Computed values

| Compound | Space group | System | measured | Theory | Remark | Result |
|---|---|---|---|---|---|---|
| Cd2Hg2SSeTe2 | Pmm2 | - | - | PET-OMat-S (machine-learned potential) | - | lowest optical phonon frequency at Γ (imaginary shown as negative) 20.20 cm^-1 |
| diamond (carbon) | - | +0.8% axial strain in the [001] direction | unstrained C (Fd-3m): thermal conductivity = 2400 W/(m K) (single crystal, 295 K), thermal conductivity = 2200 W/(m K) (300 K); unstrained C (diamond, Fd-3m): thermal conductivity = 2000 W/(m K) (type I) | DFT (PBEsol) | - | lowest optical phonon frequency at Γ (imaginary shown as negative) 1299 cm^-1; direction-averaged lattice contribution to the thermal conductivity at 300 K 2303 W/m-K; phonon thermal conductivity κ_ph in the plane normal to c at 300 K 2306 W/m-K; c-axis lattice thermal conductivity at 300 K 2298 W/m-K; average κ_L at 300 K (isotopically pure) 3182 W/m-K |
| delta′-niobium mononitride | - | - | - | PET-OMat-S (machine-learned potential) | - | lowest optical phonon frequency at Γ (imaginary shown as negative) 183.2 cm^-1 |
| alpha-hexaboron monoxide | - | - | - | DFT (PBEsol) | - | lowest optical phonon frequency at Γ (imaginary shown as negative) 369.8 cm^-1; direction-averaged lattice contribution to the thermal conductivity at 300 K 239.3 W/m-K; phonon thermal conductivity κ_ph in the plane normal to c at 300 K 262.5 W/m-K; c-axis lattice thermal conductivity at 300 K 193.0 W/m-K; average κ_L at 300 K (isotopically pure) 274.0 W/m-K |
| PdCuSnSb | P3m1 | - | - | DFT (PBEsol) | - | lowest optical phonon frequency at Γ (imaginary shown as negative) 107.9 cm^-1; phonon resistivity ρ_ph perpendicular to c at T = 300 K 9.523 μΩ cm; 300 K lattice-scattering resistivity along c 14.13 μΩ cm; electron-phonon coupling constant λ 0.419; electron MFP at 300 K 10.22 nm |
| WMoN | R3m | on the lattice of TaMoN | - | DFT (r2SCAN) | - | lowest optical phonon frequency at Γ (imaginary shown as negative) 97.43 cm^-1; phonon resistivity ρ_ph perpendicular to c at T = 300 K 38.40 μΩ cm; 300 K lattice-scattering resistivity along c 56.95 μΩ cm; electron-phonon coupling constant λ 0.733; electron MFP at 300 K 2.978 nm |
| TiTaMo2 | Fm-3m | - | - | EAM (force field) | - | lowest optical phonon frequency at Γ (imaginary shown as negative) 151.0 cm^-1 |
| GaBP2 | P3m1 | - | - | PBEsol+D3 | - | lowest optical phonon frequency at Γ (imaginary shown as negative) 106.2 cm^-1 |
| rutile-type zirconium oxide | - | - | ZrO2 (baddeleyite, P21/c): size of the birefringence = 0.07 (single crystal, at 589 nm); ZrO2 (phase not stated): electronic permittivity = 4.8 (refractive index squared), refractive index = 2.2 (at 633 nm) | DFT (LDA) | - | lowest optical phonon frequency at Γ (imaginary shown as negative) 106.3 cm^-1; average high-frequency dielectric constant 5.147; zero-frequency electronic refractive index (directional average) 2.269; birefringence n_∥ − n_⊥ relative to the optic axis 0.138 |
| ordered Ta0.5Nb0.5C | P-6m2 | - | - | SevenNet-l3i5 (machine-learned potential) | - | lowest optical phonon frequency at Γ (imaginary shown as negative) 117.1 cm^-1 |
| carborundum | P-6m2 | (0001) biaxial strain, ε = -0.5% | - | DFT (LDA) | - | lowest optical phonon frequency at Γ (imaginary shown as negative) 70.71 cm^-1 |
| cubic dimagnesium stannide | - | pressurized to 2 GPa | - | revPBE | - | lowest optical phonon frequency at Γ (imaginary shown as negative) 195.7 cm^-1 |
| NiCu2Al | F-43m | pressurized to 6 GPa | - | DFT (r2SCAN) | - | lowest optical phonon frequency at Γ (imaginary shown as negative) 192.3 cm^-1 |
| cubic lithium sulphide | - | -1% axial strain in the [111] direction | - | DFT (PBEsol) | - | lowest optical phonon frequency at Γ (imaginary shown as negative) 337.7 cm^-1; direction-averaged lattice contribution to the thermal conductivity at 300 K 13.71 W/m-K; phonon thermal conductivity κ_ph in the plane normal to c at 300 K 13.55 W/m-K; c-axis lattice thermal conductivity at 300 K 14.05 W/m-K; average κ_L at 300 K (isotopically pure) 14.31 W/m-K |
| ordered Mg0.5Hg0.5Se0.5Te0.5 | R3m | -1.5% axial strain in the [1-100] direction | - | DFT (r2SCAN) | - | lowest optical phonon frequency at Γ (imaginary shown as negative) 31.31 cm^-1 |
| IrRhAl2 | P3m1 | - | - | DFT (r2SCAN) | - | lowest optical phonon frequency at Γ (imaginary shown as negative) 64.45 cm^-1 |
| rhombohedral aluminium carbide | R-3m | (0001) biaxial strain, ε = -0.8% | - | DFT (PBEsol) | - | lowest optical phonon frequency at Γ (imaginary shown as negative) 166.6 cm^-1; direction-averaged lattice contribution to the thermal conductivity at 300 K 28.29 W/m-K; phonon thermal conductivity κ_ph in the plane normal to c at 300 K 30.09 W/m-K; c-axis lattice thermal conductivity at 300 K 24.69 W/m-K; average κ_L at 300 K (isotopically pure) 28.35 W/m-K |
| wurtzite boron monophosphide | - | - | BP (F-43m): thermal conductivity = 540 W/(m K), thermal conductivity = 490 W/(m K) (295 K, time-domain thermoreflectance); BP (cubic, F-43m): thermal conductivity = 500 W/(m K) (298 K) | DFT (PBEsol) | - | lowest optical phonon frequency at Γ (imaginary shown as negative) 209.7 cm^-1; direction-averaged lattice contribution to the thermal conductivity at 300 K 436.4 W/m-K; phonon thermal conductivity κ_ph in the plane normal to c at 300 K 467.4 W/m-K; c-axis lattice thermal conductivity at 300 K 374.4 W/m-K; average κ_L at 300 K (isotopically pure) 476.6 W/m-K |
| delafossite silver indium oxide | R-3m | (0001) biaxial strain, ε = +2.4% | - | DFT (PBEsol) | - | lowest optical phonon frequency at Γ (imaginary shown as negative) 86.33 cm^-1; direction-averaged lattice contribution to the thermal conductivity at 300 K 16.51 W/m-K; phonon thermal conductivity κ_ph in the plane normal to c at 300 K 13.83 W/m-K; c-axis lattice thermal conductivity at 300 K 21.86 W/m-K; average κ_L at 300 K (isotopically pure) 16.59 W/m-K |
| lanthanum pyrosilicate | P2_1/m | (001) biaxial strain, ε = +1.5% | unstrained La2Si2O7 (phase not stated): refractive index = 1.762 (at 589 nm, greatest principal value) | r2SCAN+D3(BJ)-ATM | - | lowest optical phonon frequency at Γ (imaginary shown as negative) 55.32 cm^-1; average high-frequency dielectric constant 3.140; zero-frequency electronic refractive index (directional average) 1.772 |
| HgZnTe2 | P-4m2 | - | - | DFT (PBE) | - | lowest optical phonon frequency at Γ (imaginary shown as negative) 28.08 cm^-1 |
| SrMg2Bi2 | P-3m1 | - | - | DFT (PBEsol) | - | lowest optical phonon frequency at Γ (imaginary shown as negative) 55.12 cm^-1; direction-averaged lattice contribution to the thermal conductivity at 300 K 4.218 W/m-K; phonon thermal conductivity κ_ph in the plane normal to c at 300 K 4.198 W/m-K; c-axis lattice thermal conductivity at 300 K 4.258 W/m-K; average κ_L at 300 K (isotopically pure) 4.245 W/m-K |
| Ca2ZnN2 | I4/mmm | pressurized to 16 GPa | - | DFT (PBEsol) | - | lowest optical phonon frequency at Γ (imaginary shown as negative) 155.5 cm^-1; direction-averaged lattice contribution to the thermal conductivity at 300 K 24.63 W/m-K; phonon thermal conductivity κ_ph in the plane normal to c at 300 K 23.12 W/m-K; c-axis lattice thermal conductivity at 300 K 27.64 W/m-K; average κ_L at 300 K (isotopically pure) 26.57 W/m-K |
| RbS3Cl | R3m | - | - | SevenNet-l3i5 (machine-learned potential) | - | lowest optical phonon frequency at Γ (imaginary shown as negative) 26.49 cm^-1 |
| 1T-tin(IV) sulfide | - | pressurized to 4.5 GPa | - | PBE+D3(BJ) | - | lowest optical phonon frequency at Γ (imaginary shown as negative) 215.8 cm^-1 |
| InAl2SbAs2 | I-4m2 | - | - | DFT (PBEsol) | - | lowest optical phonon frequency at Γ (imaginary shown as negative) 57.43 cm^-1 |
| ordered Ga0.5Al0.5Sb | P-4m2 | (001) biaxial strain, ε = +2.25% | - | DFT (PBEsol) | - | lowest optical phonon frequency at Γ (imaginary shown as negative) 57.97 cm^-1; direction-averaged lattice contribution to the thermal conductivity at 300 K 30.79 W/m-K; phonon thermal conductivity κ_ph in the plane normal to c at 300 K 32.52 W/m-K; c-axis lattice thermal conductivity at 300 K 27.34 W/m-K; average κ_L at 300 K (isotopically pure) 31.39 W/m-K |
| KGaHg2 | F-43m | - | - | PET-MAD-S 1.6 (machine-learned potential) | - | lowest optical phonon frequency at Γ (imaginary shown as negative) 49.62 cm^-1 |
| ordered PbS0.5Se0.5 | P3m1 | - | - | revPBE | - | lowest optical phonon frequency at Γ (imaginary shown as negative) 29.79 cm^-1 |
| rock-salt CaS | Fm-3m | -0.8% biaxial strain in the (111) plane | - | DFT (PBEsol) | - | lowest optical phonon frequency at Γ (imaginary shown as negative) 235.9 cm^-1; direction-averaged lattice contribution to the thermal conductivity at 300 K 29.91 W/m-K; phonon thermal conductivity κ_ph in the plane normal to c at 300 K 29.88 W/m-K; c-axis lattice thermal conductivity at 300 K 29.98 W/m-K; average κ_L at 300 K (isotopically pure) 32.17 W/m-K |
| AgCuAl2 | P3m1 | - | - | EAM (force field) | doubtful: it relaxed to a cell whose proportions differ from the given one's by over 8% | lowest optical phonon frequency at Γ (imaginary shown as negative) 68.04 cm^-1 |
| InPd2Sb | P-6m2 | - | - | PET-MAD-S 1.6 (machine-learned potential) | - | lowest optical phonon frequency at Γ (imaginary shown as negative) 107.1 cm^-1 |